{"formula": "Sc₅Mo₂", "sg": "I4/mmm", "xc": "r²SCAN", "cell volume per atom [Å³ per atom]": 21.9}
{"formula": "BaHgAsH", "sg": "P4/nmm", "xc": "optB88-vdW", "cell volume per atom [Å³ per atom]": 22.7}
{"formula": "α-salt of tartar", "xc": "r²SCAN", "cell volume per atom [Å³ per atom]": 16.2, "lab value": "K2CO3 (P21/c): volume 15.71 Å³/atom (diffraction)"}
{"formula": "LuNi₅", "sg": "P6/mmm", "xc": "r²SCAN", "cell volume per atom [Å³ per atom]": 12.9, "lab value": "volume 13.39 Å³/atom (diffraction)"}